crystal  space group  case  theory  remark  result  experimental value
Ga2PAs  #11  -  PET-OMAD-S (machine-learned potential)  -  formation energy -0.22 eV/atom  -
CuWO4  #2  -  r2SCAN meta-GGA  -  volume 12.2 Å³/atom  volume 11.02 Å³/atom (diffraction)
Mn3Ni  #225  -  r2SCAN meta-GGA  -  absorption of a small sphere in water (400 to 700 nm) 12 μm²/μm³; absorption of a small sphere in water (700 to 1350 nm) 9.8 μm²/μm³  -
C10H14MgN4O8  #2  at 1 GPa  r2SCAN+rVV10  -  volume 8.6 Å³/atom  C10H14MgN4O8 (P-1) at ambient pressure: volume 9.69 Å³/atom (293 K, diffraction)
ZrCo2Si2  I4/mmm  (001) surface, ending in half a plane of Zr over Si  r2SCAN meta-GGA  -  outer atoms move out from slab middle (Zr) -0.48 Å  -
SrAs2O6  #193  electron carriers  r2SCAN + spin-orbit coupling  -  highest power factor over relaxation time (300 K) 2.8 ×10¹⁰ W/(m K² s); highest power factor over relaxation time (600 K) 7.9 ×10¹⁰ W/(m K² s); highest power factor over relaxation time (900 K) 14 ×10¹⁰ W/(m K² s)  -
Ag2Nb4O11  #9  -  r2SCAN meta-GGA  signs depend on the cell's orientation  Pockels coefficient (r33) 74.2 pm/V; Pockels coefficient (r42) 30.3 pm/V; Pockels coefficient (r31) -17.0 pm/V; Pockels coefficient (r62) 8.67 pm/V; Pockels coefficient (r11) 8.03 pm/V; Pockels coefficient (r23) 5.57 pm/V  -
UPtGe  #62  -  r2SCAN meta-GGA  -  mean energy of a set of vacancies 1.61 eV  -